| compound | space group | system | functional | remark | result | expt. |
|---|---|---|---|---|---|---|
| cupric telluride | P4/nmm, #129 | - | r2SCAN+rVV10 | - | EFG tensor eigenvalue V_zz for Cu 1.14 ×10²¹ V/m²; asymmetry parameter of the electric field gradient at Cu 0.00; Cu quadrupolar coupling magnitude 6.07 MHz; frequency of the uppermost Cu NQR line 3.03 MHz; EFG tensor eigenvalue V_zz for Te -14.3 ×10²¹ V/m²; asymmetry parameter of the electric field gradient at Te 0.00 | - |
| CdGaAsS | R3m | - | DFT-PBEsol | - | lowest q = 0 optical phonon frequency ν_opt (minus sign if imaginary) 49.15 1/cm | - |
| CoPt intermetallic | Pmma, #51 | - | DFT-PBEsol | not the ground state | electronic density of states near the Fermi level (within about 0.4 eV) 1.454 states/eV per atom; shear modulus (VRH average) 82.68 GPa; E_Hill 223.2 GPa; highest zone-center phonon frequency of the computed cell 238.8 1/cm; maximum atom-resolved spin moment 1.870 Bohr magnetons; Poisson's ratio (Voigt–Reuss–Hill average) 0.350 | CoPt (P4/mmm): ordered moment = 1.7 μB (for Co, on a powder); CoPt (phase not stated): Young's modulus = 196.13 GPa (tempered after quenching, partly ordered) |
| ZnGa2SeS3 | P1, #1 | absolute temperature 600 K | DFT (r2SCAN) | - | phonon frequency below which 50% of the heat is carried for a grain size of 100 nm 55 1/cm; phonon frequency below which 90% of the heat is carried for a grain size of 100 nm 89 1/cm | - |
| V2AlZn2 | P1 | - | optB88-vdW | doubtful: it includes the strain energy of another functional's geometry | energy of mixing ΔE_mix (reference states: V2Al3 and V2Zn3, both in space group C2/m) 20.3 meV atom⁻¹ | - |
| C7H2BrF4NO | P-1, #2 | - | r2SCAN+rVV10 | - | computed band gap E_g 2.9 eV | - |
| elemental sulfur | C2/c, #15 | sheared by +1.5% between the [010] and [001] axes | HSE06+BSE | - | binding energy of the first direct exciton 0.665 eV; lowest optically allowed excitonic transition energy 2.467 eV | - |
| Cu(111) on AlF3(11−20) (rhombohedral trifluoride structure) | - | - | r2SCAN+rVV10 | - | film–substrate separation 2.40 Å | - |
| TlLuS2 | R-3m | holes | r2SCAN + spin-orbit coupling | - | S (300 K, doping 1e+18 cm⁻³) 384 μV K⁻¹; S (300 K, doping 1e+19 cm⁻³) 195 μV K⁻¹; S (300 K, doping 1e+20 cm⁻³) 61 μV K⁻¹ | - |
| BaTe2O6 | Cmcm, #63 | Mo_Te defect | the study of a defect (r2SCAN, against HSE06's band edges, with one trapped carrier's self-interaction removed) | - | E_f(defect) at E_F = (E_V + E_C)/2 for the most favorable chemical potentials 1.14 eV; formation energy of the defect on its preferred site (Fermi level at midgap, most favourable chemical potentials) 1.14 eV | - |
| calcium lead telluride (CaPb2Te3) | - | slab model of the (010) surface, ~10 Å thick, outermost Ca replaced by Zn | WC | - | ionization energy 4.6 eV | - |
| BaGa4Sb2O12 | I4/m, #87 | - | DFT (r2SCAN) | - | lattice vibrational free energy at 50 K 71 meV atom⁻¹; lattice vibrational free energy at 100 K 69 meV atom⁻¹; lattice vibrational free energy at 200 K 61 meV atom⁻¹; lattice vibrational free energy at 298 K 46 meV atom⁻¹; lattice vibrational free energy at 600 K -36 meV atom⁻¹; lattice vibrational free energy at 1000 K -199 meV atom⁻¹ | - |
| Mg2PdIn | P4/mmm | - | hybrid DFT (HSE06) | - | electronic density of states near the Fermi level (within about 0.4 eV) 0.256 states/eV per atom | - |
| BaCaMgAsP | Cmc21, #36 | - | r2SCAN + spin-orbit coupling | The undoped crystal's own electrons and holes change the coefficient by 10 μV/K or more up to 10¹⁸ per cm³ at 900 K, and the second set's often at heavier doping and lower temperature too. Those values hang on the gap, and on giving electrons and holes the same relaxation time. r2SCAN usually makes a gap too narrow. HSE06 gives these bands a gap of 1.29 eV | intrinsic a-axis conductivity per unit relaxation time (σ_a/τ) at T = 600 K 0.00026 ×10¹⁸ per Ω m s; intrinsic a-axis conductivity per unit relaxation time (σ_a/τ) at T = 900 K 0.014 ×10¹⁸ per Ω m s; σ_bb/τ at zero doping and T = 600 K 5.6e-05 ×10¹⁸ per Ω m s; σ_bb/τ at zero doping and T = 900 K 0.0027 ×10¹⁸ per Ω m s; σ_c/τ (undoped, 600 K) 0.00020 ×10¹⁸ per Ω m s; σ_c/τ (undoped, 900 K) 0.010 ×10¹⁸ per Ω m s | - |
| InSn3Te4 | P4/mmm | - | r2SCAN+rVV10 | - | wavelength of the reflectance dip 500 nm; dip reflectance 65 % | - |
| MgZrO3 | R3c | - | HSE06+BSE | - | binding energy of the first direct exciton 0.859 eV; lowest optically allowed excitonic transition energy 5.675 eV; threshold energy for strong absorption (10 per micrometer) 5.613 eV; R(589 nm) 12.64 %; optical constant n at 589 nm 2.103 | - |